First-principles data

Calculations on the (001) face of eta-AuSn4 (Ccce) (6.7 Å thick) with LDA yield a DOS near EF (about ±0.2 eV) of 0.561 states/eV per atom.
With r²SCAN+rVV10, under hydrostatic pressure, we obtain for rhombohedral Pb2ScNbO6 (R3) a bulk modulus from hydrostatic compression of 117 GPa.
Calculations on RbYS2 (R-3m) with GGA-PBEsol yield a theoretical density of 3.747 g cm⁻³, an average nearest-neighbor distance of 2.877 Å, an a of 4.018 Å, a length of lattice vector c of 22.68 Å and an average Rb-site bond length (6 nearest neighbors) of 3.278 Å. Measurements on it find a = 4.044 Å (X-ray diffraction).
Calculations on a two-dimensional crystal of CdGeBr6 (R3) (3-layer) with SevenNet-0+D3(BJ) (machine-learned potential) yield a cleavage energy Ecl of 0.16 J m-2.
With r²SCAN, we obtain for LaPtInSi2 (Pmm2) a DOS near EF (about ±0.4 eV) of 0.310 states/eV per atom.
Calculations on a two-dimensional crystal of beta-GaSe (3-layer) with SevenNet-l3i5+D3(BJ) (machine-learned potential) yield a cleavage energy Ecl of 0.31 J m-2.
Calculations on ErMgNi4 (F-43m) with GGA-PBE (remark: 4f moments left out) yield a total magnetic moment per atom of 0.00 μ_B/atom.
Calculations on Hf2TaWN2 (P4mm) with r²SCAN yield a formation energy of -0.53 eV/atom.
Calculations on Na5Co2H13 (Amm2) with GGA-PBE yield a mean atomic volume of 9.9 Å³/atom.
Calculations on ErNi2B2 (C2/c) (no spin) with GGA-PBE yield a shear modulus of 68 GPa and an E of 180 GPa.
Calculations on RaTi2As2O (P4/mmm) with r²SCAN yield a maximum atomic magnetic moment μ_max of 0.45 μ_B, a saturation magnetization of 0.00 T, a Fermi-level spin polarization magnitude of 0.0 % and an energy by which FM order is favored over the best competing order of -26 meV per magnetic atom.
With revPBE, we obtain for PtRh (R-3m) a DOS near EF (about ±0.2 eV) of 1.838 states/eV per atom and an average vF of 3.976 10⁵ m/s.
With r²SCAN+rVV10, we obtain for Na2SnSe3 (Imm2) a theoretical density of 3.56 g cm⁻³ and a cohesive energy per atom of 3.16 eV/atom. In experiments on Na2SnSe3 (monoclinic), the density is 3.92 g/cm³ (experimental density).
With r²SCAN, we obtain for rankinite (Ca3Si2O7) (remark: without LO-TO splitting) a maximum zone-center phonon frequency (no LO-TO splitting) of 1050 1/cm.
With r²SCAN, we obtain for Sc2IrO6 (P312) a maximum atomic magnetic moment μ_max of 1.04 μ_B, a saturation magnetization of 0.00 T and an energy by which FM order is favored over the best competing order of -106.9 meV per magnetic atom.
With GGA-PBE, we obtain for Pd5Au2Hg (I4/mmm) a total magnetic moment per atom of 0.00 μ_B/atom.